Computed values

At the r2SCAN with HSE06 band edges level, substitutional N on the O site (N_O) in BiZn2VO6 [No. 2] (site 2i at 0.44 0.62 0.19) shows a (+/0) defect level above the top of the valence band of 0.65 eV, a donor ionization energy (+/0) of 3.40 eV, an acceptor ionization energy (0/-) of 1.27 eV and a (0/-) defect level below the bottom of the conduction band of 2.78 eV.

According to DFT (r2SCAN), MoIrZn [No. 99] has a worst-axis resistivity scaling figure of merit ρ0 × λ of 31.1 ×10⁻¹⁶ Ω m².

According to rVV10, Zr3STe3Se2 [No. 1] has a volume of 28.7 Å3/atom.

According to DFT (r2SCAN), La6Co2In [Immm] has an In 5s orbital occupancy per atom of 1.2, an In 5s-band center vs. EF (occupied states) of -5.41 eV, an In 5p orbital occupancy per atom of 2.1 and an In 5p-band center vs. EF (occupied states) of -1.38 eV.

At the HSE06 + spin-orbit coupling level, the junction between In0.4375Al0.4375Ga0.125P0.625Sb0.375 and In0.125Al0.875P0.5625Sb0.4375, strained to InP (001) shows a hole barrier from In0.4375Al0.4375Ga0.125P0.625Sb0.375 into In0.125Al0.875P0.5625Sb0.4375 of 0.176 eV, a theoretical energy gap of In0.4375Al0.4375Ga0.125P0.625Sb0.375 of 1.451 eV and a theoretical energy gap of In0.125Al0.875P0.5625Sb0.4375 of 1.385 eV.

At the DFT (r2SCAN) level, Sr3Au4Si2 [No. 12] shows a silicon electric field gradient (Vzz) of 0.55 ×10²¹ V/m².

At the hybrid DFT (HSE06) level, SrPdAu4 [No. 187] (remark: without LO-TO splitting) shows an ω_max(Γ) of 181 cm-1.

At the r2SCAN with HSE06 band edges level, substitutional Cl on the S site (Cl_S) in ZnP2S6 [No. 15] (site 8f at 0.11 0.09 0.59, in the growth that favours it most) shows a formation energy at the VBM for charge state +1 of -0.48 eV, a formation energy at the VBM for charge state 0 of 1.35 eV and a formation energy at the VBM for charge state -1 of 2.68 eV.

At the DFT (r2SCAN) level, TaFeRu2 [No. 225] shows an interband contribution to ε2 at 3 eV of 29 and an interband contribution to ε2 at 5 eV of 15.

At the PET-OMAD-S (machine-learned potential) level, LiAlTe2 [No. 164] shows a softest optical mode frequency at q = 0 (negative if unstable) of 92.52 cm-1.

At the r2SCAN+rVV10 level, KLiZn2Br6 [No. 15] shows a VB1–VB2 splitting of 0.00 eV.

At the r2SCAN+rVV10 level, C36H30Cl6Te3 [R-3] shows a C 2p orbital occupancy per atom of 3.1, a H 1s orbital occupancy per atom of 0.7, a centroid of the occupied H 1s PDOS (E_VBM = 0) of -5.37 eV, a Te 5s orbital occupancy per atom of 1.8, a centroid of the occupied Te 5s PDOS (E_VBM = 0) of -10.51 eV and a Te 5p orbital occupancy per atom of 3.0.

According to DFT (r2SCAN), RhIrIn2 [No. 47] has a rhodium electric field gradient (Vzz) of 2.62 ×10²¹ V/m², an indium electric field gradient (Vzz) of -2.76 ×10²¹ V/m², a ηQ(In) of 0.07, a magnitude of e²qQ/h at the In site of 51.4 MHz and a maximum indium nuclear quadrupole resonance (NQR) frequency of 8.57 MHz.

Experimentally, RuSn2 (I4/mcm) has a = 6.389, c = 5.693 Å (diffraction). At the DFT (r2SCAN) level, RuSn2 [No. 140] shows an a of 6.379 Å, a c-axis lattice parameter of 5.771 Å, a crystallographic density Dx of 9.572 g/cm^3, a nearest-neighbor distance averaged over all atoms of 2.790 Å and a minimum atomic pair distance r_min of 2.790 Å.

According to BEEF-vdW, substitutional Te on the Ga site (Te_Ga) (site 1 of 2) in α′-Ga2S3 [No. 9] (1 in 24) has a total magnetic moment per cell of 0.999 Bohr magnetons and a maximum spin magnetic moment on a single atom of 0.294 Bohr magnetons.

According to r2SCAN+rVV10, RbLiSrI4 [No. 11] has an E_hull of 29 meV/atom, a cohesion energy of 3.16 eV/atom, a crystallographic density Dx of 4.10 g/cm^3 and an energy of formation including the spin-orbit interaction of -1.686 eV/atom.

At the r2SCAN with HSE06 band edges level, substitutional N on the O site (N_O) in Bi2Ti2O7 [No. 12] (site 4i at 0.39 0 0.77, in the growth that favours it most) (remark: further charges may be stable) shows an energy of defect formation with the Fermi level at the gap centre of 2.52 eV.

At the DFT-PBEsol level, InGa2AlP4 [No. 111] shows a volume of 21.4 Å3/atom.

According to DFT (LDA), antifluorite Li2O (-3% biaxial strain in the (110) plane) has a theoretical minimum direct band gap of 6.218 eV.

According to r2SCAN + spin-orbit coupling, n-type carriers in Nb2PdSe2S4 [No. 12] (remark: The undoped crystal's own electrons and holes change the coefficient by 10 μV/K or more up to 10²¹ per cm³ at 300 K, up to 10²¹ at 600 K and up to 10²¹ at 900 K, and the second set's often at heavier doping and lower temperature too. Those values hang on the overlap, and on giving electrons and holes the same relaxation time. r2SCAN can close a real gap) has a (PF/τ)_max (300 K) of 0.36 ×10¹⁰ W/(m K² s), a (PF/τ)_max (600 K) of 1.5 ×10¹⁰ W/(m K² s) and a (PF/τ)_max (900 K) of 2.3 ×10¹⁰ W/(m K² s).

According to DFT (r2SCAN), Sr2MnRh3Ge4 [P-4m2] has a mean Bader charge on strontium atoms of 1.39 e, a mean Bader charge on manganese atoms of 0.55 e, a mean Bader charge on rhodium atoms of -0.84 e and a mean Bader charge on germanium atoms of -0.20 e.

According to DFT (r2SCAN), MgAg2Ga [No. 123] has a magnesium electric field gradient (Vzz) of -0.35 ×10²¹ V/m², a ηQ(Mg) of 0.00, a magnitude of e²qQ/h at the Mg site of 1.70 MHz, a maximum magnesium nuclear quadrupole resonance (NQR) frequency of 0.509 MHz, a silver electric field gradient (Vzz) of 2.46 ×10²¹ V/m² and a ηQ(Ag) of 0.62.

According to r2SCAN+rVV10, La2Te5 [No. 63] has an average interband ε₂ between 800 and 2500 nm of 7.3.

According to hybrid DFT (HSE06), GeNb3Se6 [No. 193] has a theoretical band gap Eg of 0.00 eV.